Computed values

When monoclinic potassium zirconium fluoride (K2ZrF6) in C2/c is calculated with r2SCAN+rVV10 (remark: without LO-TO splitting), the highest optical phonon frequency at Γ is 544 cm-1. When B1 HfN (+1% strain applied along the [001] axis) is calculated with SevenNet-l3i5 (machine-learned potential) (remark: without LO-TO splitting), the highest optical phonon frequency at Γ is 442 cm-1. We ran PET-OMAD-S (machine-learned potential) on rhombohedral ordered Mg0.5Zn0.5O in R-3m (-1.6% strain applied along the [1-100] axis) (remark: without LO-TO splitting) and found that its highest optical phonon frequency at Γ is 539 cm-1. When alpha′-Ag3In in Pm-3m (-1.5% biaxial strain in the (001) plane, other dimensions held) is calculated with MACE-MPA-0 (machine-learned potential) (remark: without LO-TO splitting), the highest optical phonon frequency at Γ is 146 cm-1. When monoclinic MnPbCl2I2 in P2/m is calculated with PBE+D3(BJ) (remark: without LO-TO splitting), the highest optical phonon frequency at Γ is 199 cm-1. We ran DFT (PBEsol) on WTiC2 in Pmm2 (remark: without LO-TO splitting) and found that its highest optical phonon frequency at Γ is 640 cm-1. We ran DFT (PBEsol) on cubic Li2PtIn intermetallic in F-43m (remark: without LO-TO splitting) and found that its highest optical phonon frequency at Γ is 383 cm-1. When NaAs3 in R-3m is calculated with WC (remark: without LO-TO splitting), the highest optical phonon frequency at Γ is 338 cm-1. When trigonal zirconium tungsten carbide (ZrWC) in P3m1 is calculated with DFT (PBEsol) (remark: without LO-TO splitting), the highest optical phonon frequency at Γ is 631 cm-1. When rock-salt CaO in Fm-3m (+1.6% strain applied along the [111] axis) is calculated with DFT (PBEsol) (remark: without LO-TO splitting), the highest optical phonon frequency at Γ is 271 cm-1. As measured, unstrained CaO (Fm-3m) has a highest zone-centre phonon of 295 cm⁻¹ (infrared dielectric response). We ran PET-OMAD-S (machine-learned potential) on cubic AuGa2 intermetallic in Fm-3m (remark: without LO-TO splitting) and found that its highest optical phonon frequency at Γ is 146 cm-1. When tetragonal AlIn2As2Sb in I-4m2 is calculated with DFT (PBEsol) (remark: without LO-TO splitting), the highest optical phonon frequency at Γ is 324 cm-1. We ran DFT-LDA on rock-salt CsI (remark: without LO-TO splitting) and found that its highest optical phonon frequency at Γ is 72 cm-1. Experiment gives CsI (Pm-3m) a highest zone-centre phonon of 63.71 cm⁻¹ (measured phonon dispersion). When KNaAl2Te4 in I422 is calculated with r2SCAN meta-GGA (remark: without LO-TO splitting), the highest optical phonon frequency at Γ is 343 cm-1. We ran GFN1-xTB (tight binding) on Al3P2As in P3m1 (remark: without LO-TO splitting) and found that its highest optical phonon frequency at Γ is 414 cm-1. When monoclinic cesium gold selenide (CsAuSe3) in C2/c is calculated with r2SCAN+rVV10 (remark: without LO-TO splitting), the highest optical phonon frequency at Γ is 238 cm-1. Experimentally, it has a highest zone-centre phonon of 243 cm⁻¹ (powder, far-IR absorption). When orthorhombic sodium aluminum titanium oxide (NaAl5Ti2O12) in Pbam is calculated with r2SCAN meta-GGA (remark: without LO-TO splitting), the highest optical phonon frequency at Γ is 922 cm-1. We ran DFT (PBEsol) on trigonal cesium platinum carbide (Cs2PtC2) in P-3m1 (remark: without LO-TO splitting) and found that its highest optical phonon frequency at Γ is 1797 cm-1. In the lab, it shows a highest zone-centre phonon of 1835 cm⁻¹ (powder, Raman). We ran r2SCAN meta-GGA on orthorhombic indium bromide (InBr) in Cmcm (remark: without LO-TO splitting) and found that its highest optical phonon frequency at Γ is 96 cm-1. When HfMoTi2N4 in I-4m2 is calculated with r2SCAN meta-GGA (remark: without LO-TO splitting), the highest optical phonon frequency at Γ is 585 cm-1. When an ultrathin sheet of BiInPBr is calculated with MS2 (remark: without LO-TO splitting), the highest optical phonon frequency at Γ is 245 cm-1. When damiaoite (In2Pt) is calculated with PET-OMAD-S (machine-learned potential) (remark: without LO-TO splitting), the highest optical phonon frequency at Γ is 137 cm-1. We ran PET-OMAD-S (machine-learned potential) on hexagonal ordered Hf0.5Ti0.5N in P-6m2 (lattice parameters set to HfZrN2 values) (remark: without LO-TO splitting) and found that its highest optical phonon frequency at Γ is 584 cm-1. When monoclinic AcCN2Cl in P21/m is calculated with r2SCAN meta-GGA (remark: without LO-TO splitting), the highest optical phonon frequency at Γ is 2061 cm-1.